Calculated properties

## Ba<sub>2</sub>CuAsP (Cmc2<sub>1</sub>)
r²SCAN+rVV10 results
worst-axis ρ<sub>0λ</sub>: 222 ×10⁻¹⁶ Ω m²

## lutetium copper oxide LuCuO<sub>2</sub> (R-3m)
MACE-MPA-0 (machine-learned potential) results
atomic volume: 14.7 Å³/atom

## TiNbSi<sub>3</sub>C<sub>5</sub> (P3m1)
SevenNet-0 (machine-learned potential) results
lowest optical-branch frequency at the BZ center (negative for an imaginary mode): 73.01 cm^-1

## yttrium gold tin sulfide YAuSnS<sub>3</sub> (Pnma)
r2SCAN meta-GGA results
avg. Bader vol. (Y): 14.6 Å^3
avg. Bader vol. (Au): 26.0 Å^3
avg. Bader vol. (Sn): 21.9 Å^3
avg. Bader vol. (S): 27.4 Å^3

## Ac4SeS5 (Immm)
HSE06 hybrid DFT results
calculated lowest direct bandgap: 1.92 eV
calculated fundamental gap including spin–orbit effects: 1.88 eV
calculated SOC-corrected minimum direct gap: 1.90 eV

## Bi3GaO6 (Cmc21), electrons
HSE06+SOC results
peak τ-scaled power factor σS²/τ at 300 K: 5.4 ×10¹⁰ W/(m K² s)
peak τ-scaled power factor σS²/τ at 600 K: 12 ×10¹⁰ W/(m K² s)
peak τ-scaled power factor σS²/τ at 900 K: 17 ×10¹⁰ W/(m K² s)

## CuFeTeO6 (P42nm)
r2SCAN meta-GGA results
mean-field critical temperature: 532 K
T<sub>CW</sub>: -357 K
spin-wave bandwidth: 207 meV

## lithium silver chloride Li<sub>3</sub>AgCl<sub>4</sub> (R3m)
r²SCAN-L results
remark: doubtful
harmonic average of the effective mass of holes over crystal directions: 2.941 m_e

## Zr-Fe-Ru compound Zr<sub>2</sub>FeRu (P4/mmm)
r2SCAN meta-GGA results
absorption cross section per unit volume of a small sphere in water from 400 to 700 nm: 10 μm²/μm³
absorption cross section per unit volume of a small sphere in water from 700 to 1350 nm: 4.5 μm²/μm³

## Y<sub>2</sub>SeO<sub>6</sub> (P2<sub>1</sub>2<sub>1</sub>2<sub>1</sub>)
DD-RSH-CAM with spin-orbit coupling results
calculated minimum direct energy gap less the fundamental gap with the dielectric-dependent range-separated hybrid DD-RSH-CAM: 0.03 eV

## Ni-Ti-Sn compound Ni<sub>2</sub>TiSn (Fm-3m)
r2SCAN meta-GGA results
n(Ni 3d) per atom summed over filled states: 8.9
normalized first moment of the occupied Ni 3d projected density of states about E<sub>F</sub>: -2.14 eV
n(Ti 3d) per atom summed over filled states: 3.0
normalized first moment of the occupied Ti 3d projected density of states about E<sub>F</sub>: -2.39 eV
n(Sn 5s) per atom summed over filled states: 1.4
normalized first moment of the occupied Sn 5s projected density of states about E<sub>F</sub>: -8.98 eV

## copper tin telluride CuSnTe<sub>2</sub> (P2/m)
r²SCAN+rVV10 results
worst-axis ρ<sub>0λ</sub>: 60.5 ×10⁻¹⁶ Ω m²

## cesium lutetium oxide CsLuO<sub>2</sub> (P6<sub>3</sub>/mmc)
DFT-LDA results
E<sub>f</sub>: -3.01 eV per atom

## tin mercury sulfide SnHgS<sub>2</sub> (P-3m1), (11-20) surface, thickness t = 3.6 Å
TM results
remark: doubtful: it includes the strain energy of another functional's geometry
surface energy: 0.27 J/m^2

## Zn<sub>2</sub>SeS (P3m1)
r2SCAN meta-GGA results
pressure shift rate of the highest-frequency vibrational mode: 6.6 cm-1/GPa
mode Grüneisen parameter of the highest-frequency phonon: 1.54
minimum phonon Gruneisen parameter with a low-frequency cutoff of 50 cm-1: -1.2
B: 71 GPa

## Cs3Mg2PaS6 (C2/m)
r²SCAN+rVV10 results
n(Cs 5p) per atom summed over filled states: 5.9
band center ε_5p − E<sub>VBM</sub> of occupied Cs states: -8.05 eV
n(Pa 6d) per atom summed over filled states: 2.7
n(Pa 5f) per atom summed over filled states: 1.7
band center ε_5f − E<sub>VBM</sub> of occupied Pa states: -0.72 eV
n(S 3p) per atom summed over filled states: 5.0

## europium niobium oxide Eu<sub>5</sub>Nb<sub>4</sub>O<sub>15</sub> (P-3m1)
r2SCAN meta-GGA results
E<sub>f</sub>: -3.18 eV per atom

## body-centered cubic tantalum metal
vdW-DF-cx results
atomic volume: 17.7 Å³/atom
observed: volume 18.01 Å³/atom (diffraction)

## magnesium zirconate (R3c)
r2SCAN meta-GGA results
electronic contribution to the dielectric constant from r2SCAN: 4.02

## In<sub>2</sub>Ga<sub>5</sub>PAs<sub>6</sub> (R3m)
DFT (PBEsol) results
atomic volume: 23.8 Å³/atom

## K<sub>2</sub>NaLiZn<sub>2</sub>Te<sub>4</sub> (C222)
DFT-LDA results
conduction-band effective mass: 0.14 m_e

## Pt(110) [Fm-3m]/LuTaO<sub>4</sub>(010) [P2/c]
r²SCAN+rVV10 results
remark: this method failed a lab check: work of separation
work of interfacial separation: 1.00 J/m^2

## Nb2GaC MAX phase (P63/mmc)
r2SCAN meta-GGA results
density of states at the Fermi level: 0.43 per eV per atom

## Co-Ni-Ga compound Co<sub>5</sub>NiGa<sub>6</sub> (Cmmm), (010) surface, thickness t = 18.1 Å
HISS results
density of electronic states g(E) within roughly 0.2 eV on either side of the Fermi level: 0.148 states/eV per atom
spin polarization around the Fermi energy: 30.86 %
highest spin magnetic moment among all atomic sites: 1.813 μB

## lithium arsenide (P6<sub>3</sub>/mmc)
r2SCAN meta-GGA results
F<sub>vib</sub> including zero-point energy at 50 K: 50 meV/atom
F<sub>vib</sub> including zero-point energy at 100 K: 48 meV/atom
F<sub>vib</sub> including zero-point energy at 200 K: 37 meV/atom
F<sub>vib</sub> including zero-point energy at 298 K: 16 meV/atom
F<sub>vib</sub> including zero-point energy at 600 K: -85 meV/atom
F<sub>vib</sub> including zero-point energy at 1000 K: -278 meV/atom

## P63/mmc MoSe2(0001) on F-43m LiAlSi(110)
r²SCAN+rVV10 with HSE06 band edges results
valence-band edge of MoSe<sub>2</sub> above that of LiAlSi: -0.970 eV
conduction-band edge of MoSe<sub>2</sub> above that of LiAlSi: -0.0318 eV

## C8H8O3 (Cc)
r²SCAN+rVV10 results
E<sub>f</sub>: -0.35 eV per atom

## copper cobalt gallium sulfide CuCo<sub>4</sub>GaS<sub>8</sub> (F-43m)
r²SCAN+SOC results
remark: The undoped crystal's own electrons and holes change the coefficient by 10 μV/K or more up to 10¹⁸ per cm³ at 600 K and up to 10²⁰ at 900 K, and the second set's often at heavier doping and lower temperature too. Those values, of which some even have their sign reversed, hang on the gap, and on giving electrons and holes the same relaxation time. r2SCAN usually makes a gap too narrow. HSE06 gives these bands a gap of 1.56 eV
Seebeck coefficient at zero doping and 600 K with 1/τ(E) ∝ DOS(E): -721 μV/K
Seebeck coefficient at zero doping and 900 K with 1/τ(E) ∝ DOS(E): -491 μV/K

## MnPt3 (P63/mmc)
r2SCAN meta-GGA results
mean Bader charge on manganese atoms: 1.12 e
mean Bader charge on platinum atoms: -0.37 e

## InGa<sub>3</sub>TeSe<sub>2</sub>S (Cm)
r²SCAN+D3(BJ) results
atomic volume: 26.9 Å³/atom

## SrPdBr4 (I-4m2)
r²SCAN+rVV10 results
mean Bader charge on strontium atoms: 1.62 e
mean Bader charge on palladium atoms: 0.44 e
mean Bader charge on bromine atoms: -0.51 e

## scandium carbodiimide (R-3c), negative charge carriers (e⁻)
r²SCAN+SOC results
peak τ-scaled power factor σS²/τ at 300 K: 30 ×10¹⁰ W/(m K² s)
peak τ-scaled power factor σS²/τ at 600 K: 35 ×10¹⁰ W/(m K² s)
peak τ-scaled power factor σS²/τ at 900 K: 39 ×10¹⁰ W/(m K² s)